First-principles data

Experiment gives Be3B2O6 (phase not stated) a formation enthalpy of -3134 kJ/mol (298 K).
Task: estimate the r2SCAN result for Be3B2O6 (space group P31m).
Answer: enthalpy of formation -2.8 eV atom⁻¹

Q: What does r2SCAN give for CoCuRbF6 (space group Cc)?
A: The enthalpy of formation is -2.3 eV atom⁻¹.

Q: What does r²SCAN+rVV10 give for AlNaSeS (space group Pna21)?
A: The static εr is 7.

Q: What does PBEsol give for Sn7Sc2 (space group I-4m2)?
A: The ρ is 6.96 g/cm^3 and the density of states at the Fermi level is 0.46 per eV per atom.

Q: What does PET-OMat-S (machine-learned potential) give for LiF ((111) in-plane biaxial strain of +1%)?
A: The E_strain is 0.730 meV per atom and the average in-plane stress (σxx + σyy)/2 (tensile > 0) is 1.397 GPa.

Q: What does r²SCAN+rVV10 give for AuRbSe2 (space group P2/m)?
A: The ρ is 6.23 g/cm^3, the formation energy ΔEcp relative to the most competing phases is 16 meV per atom and the cohesive energy is 3.19 eV atom⁻¹.

Q: What does at 0 K, r²SCAN give for LiZnP (space group F-43m)?
A: The largest clamped electro-optic coefficient is 4.35 pm/V, the largest product of refractive index cubed and clamped Pockels coefficient is 113.0 pm/V and the best-direction ratio of clamped n³r to the dielectric constant along the field is 7.97 pm/V.

Q: What does r2SCAN give for VMgRbO4 (space group P63)?
A: The ρ is 3.05 g/cm^3, the formation energy ΔEcp relative to the most competing phases is 2 meV per atom and the cohesive energy is 5.32 eV atom⁻¹.

Task: estimate the r2SCAN result for B2 LuAu (space group Pm-3m) (+1.5% biaxial strain in the (001) plane) (remark: doubtful).
Answer: E_strain 4.753 meV per atom

Task: estimate the r²SCAN+rVV10 result for monoclinic GeAs (space group C2/m).
Answer: total magnetic moment per atom 0.0 Bohr magnetons per atom

Task: estimate the r²SCAN+rVV10, with polar phonons by Feynman's polaron result for MgKP (space group P4/nmm).
Answer: Fröhlich polaron mass for holes 1.562 mₑ

Task: estimate the r2SCAN result for Ba2AlRuO6 (space group P4/mmm).
Answer: total magnetic moment per atom 0.0 Bohr magnetons per atom

Q: What does PBE+D3 give for CsCl-type AgLi (space group Pm-3m) (remark: doubtful)?
A: The mean Fermi velocity ⟨vF⟩ is 8.940 10⁵ m/s.

Q: What does r2SCAN give for VTaMn2O6 (space group Pc)?
A: The calculated lowest direct bandgap is 0.73 eV.

Q: What does r2SCAN give for Rh6Lu2B (space group Fm-3m)?
A: The B0 is 203 GPa.

Task: estimate the SevenNet-l3i5 (machine-learned potential) result for Hf2Ge (space group I4/mcm) (+1.5% biaxial (001) strain at constant perpendicular cell length).
Answer: E_strain 8.423 meV per atom and average in-plane stress (σxx + σyy)/2 (tensile > 0) 4.478 GPa

Q: What does PBE give for β-Sn3N4 (space group P63/m) (remark: without LO-TO splitting)?
A: The ω_max(Γ) is 728 1/cm.

Task: estimate the r2SCAN result for MgSiAsP (space group I212121).
Answer: ρ 2.98 g/cm^3 and formation energy ΔEcp relative to the most competing phases 5 meV per atom

Q: What does PBEsol give for Pd6PtMn7 (space group P4/mmm) (remark: doubtful)?
A: The enthalpy of formation is -0.1 eV atom⁻¹.

Task: estimate the PBEsol+DMFT at 600 K with a fixed double counting result for ZrFeIr4 (space group I4/mmm) (double counting: fixed, kelvin: 600).
Answer: magnetic-ion contribution to the states at the poorer edge of the DMFT gap (0 if there is no gap or a wide band sets it) 0.0 %

Q: What does r2SCAN give for Sn4CoLa2 (space group Amm2)?
A: The maximum local magnetic moment is 1.32 Bohr magnetons, the magnetic polarization J is 0.00 T, the abs((N_↑ − N_↓)/(N_↑ + N_↓)) at EF is 0.0 % and the E(lowest non-FM order) − E(FM) is -23 meV per magnetic atom.

Task: estimate the r2SCAN result for Tc3Ge7 (space group Cmcm) (treated as non-magnetic).
Answer: ρ 8.32 g/cm^3, cohesive energy 4.73 eV atom⁻¹ and density of states at the Fermi level 0.169 per eV per atom

Task: estimate the PBEsol result for GaBPSb (space group P3m1).
Answer: B0 92 GPa

Task: estimate the r²SCAN+U result for LiCrV6O8 (space group P2/m).
Answer: ρ 5.31 g/cm^3 and formation energy ΔEcp relative to the most competing phases 55 meV per atom

Task: estimate the r2SCAN result for LiH3F9P (space group R3).
Answer: enthalpy of formation -2.4 eV atom⁻¹

Task: estimate the r2SCAN result for Pb2Cs2S3 (space group I213).
Answer: ρ 4.31 g/cm^3 and cohesive energy 3.21 eV atom⁻¹

Experiment gives Ag2S (P21/c) a band gap of 0.92 eV.
Q: What does PBE give for Ag2S (space group Pn-3m)?
A: The calculated direct gap Eg,dir is 1.717 eV.

Task: estimate the SevenNet-l3i5 (machine-learned potential) result for Mo2CAl (space group P-6m2).
Answer: atomic volume 13 Å^3/atom

Q: What does r²SCAN+D3(BJ) give for an isolated sheet of Td-IrTaTe4 (1 ML)?
A: The cleaving energy is 0.4 J m-2.

Q: What does r2SCAN give for wurtzite-stannite MgCu2SiS4?
A: The enthalpy of formation is -0.8 eV atom⁻¹.

As measured, Ba2SiO4 (Pnma) has a density of 5.48 g/cm³ (Eu2+-activated phosphor).
Task: estimate the r2SCAN result for orthorhombic Ba2SiO4.
Answer: ρ 5.44 g/cm^3, formation energy ΔEcp relative to the most competing phases -76 meV per atom and cohesive energy 6.14 eV atom⁻¹

As measured, CaC2 (P-1) at ambient pressure has a volume of 16.32 Å³/atom (diffraction).
Q: What does PBE give for CaC2 (space group I4/mmm) (at 10 GPa)?
A: The atomic volume is 14 Å^3/atom.